Calculated properties

Compound  Symmetry  System  Theory  Remark  Volume [Å³/atom]  experiment
Al1 B4 Zr1  Pmmm  superlattice, 1/1 stacking  HSE06 hybrid DFT  -  9  -
Ge1 Mo1 Si1  P3₂12  -  r2SCAN meta-GGA  -  14  -
C1 F1 K3 O3  R3̄c  -  r2SCAN meta-GGA  -  16  volume 16.27 Å³/atom (diffraction)
Ir1 Mg1 Zn2  Fmmm  -  TM  -  14  -
BaLaCuS2Se  Cmcm  -  HSE06 hybrid DFT  -  27  -
Ca1 Zn3  Pm3̄m  -  DFT-LDA  -  17  -
As2 La1 Zn1  P4/nmm  -  r2SCAN meta-GGA  -  22  -
Zr6O  P-31m  -  r2SCAN meta-GGA  -  20  -
monoclinic benzene (C₆H₆)  -  -3% (001) biaxial strain  rVV10  -  9  unstrained C6H6 (P21/c): volume 9.30 Å³/atom (298 K, diffraction)
Ce1 Ga6 Ir2 La1  Amm2  -1% (001) biaxial strain  r2SCAN meta-GGA  -  19  -
cubic CaSiO3 perovskite  Pm-3m  -  HSE06 hybrid DFT  -  9  CaSiO3 (P-1): volume 12.56 Å³/atom (diffraction)
Fe4IrPdGe2  P-4m2  -  HSE03  doubtful: it relaxed to a cell whose proportions differ from the given one's by over 8%  13  -
Ag1 Cd1 Zr2  P4/mmm  -  AM05  -  20  -
Ag1 Cu2 F8  I222  -  r2SCAN meta-GGA  -  13  -
Co7 La3 Pt2  R3̄m  -  r2SCAN meta-GGA  -  17  -
hexagonal barium fluoride  -  at 12 gigapascals  PET-MAD-S 1.6 (machine-learned potential)  -  15  BaF2 (Fm-3m) at ambient pressure: volume 19.86 Å³/atom (diffraction)
Cu3 In2 O6 Sc1  P6₃/mcm  -  r2SCAN+U  -  13  -
Ba2 Fe3 La1 O8  P4/mmm  -  r2SCAN+U  -  14  -
MoGeO2  R-3m  -3% uniaxial strain along [11-20]  r2SCAN meta-GGA  -  12  -
In5 S9 Sb1  P31m  -  rev-vdW-DF2  -  23  -
Cl8 H2 Ir1 Rb1  P1̄  -  r2SCAN+rVV10  -  23  -
Ir1 Pd1 Si1  F4̄3m  -  r2SCAN meta-GGA  -  15  -
As2 In2 O1 Rb2  P6₃/mmc  -  r2SCAN+rVV10  -  27  -
hcp nickel  -  uniaxial strain ∥ [0001]: +3%  MEAM (force field)  -  11  unstrained Ni (Fm-3m): volume 10.94 Å³/atom (diffraction)
C2 N2 Ta1 Ti3  R3̄m  +2.25% (101̄0) biaxial strain  PET-OMAD-S (machine-learned potential)  -  10  -
K3 O9 Sc1 U2  P3̄m1  -  r2SCAN meta-GGA  -  15  -
Fe1 Nb1 Ta1  Fmmm  -  SevenNet-0 (machine-learned potential)  -  16  -
Ag4 Se1 Te1  P4mm  -  r2SCAN meta-GGA  -  26  -
S1 Te5 Zn6  P3m1  -3% (101̄0) biaxial strain  PET-OMat-S (machine-learned potential)  -  27  -
B2 ScRu  Pm3̄m  -  SCAN  -  16  volume 16.43 Å³/atom (diffraction)
B1 Br3 Mo8 S16  R32  -  r2SCAN+rVV10  -  20  -
Br13 Cu2  P1̄  -  r2SCAN+rVV10  -  31  -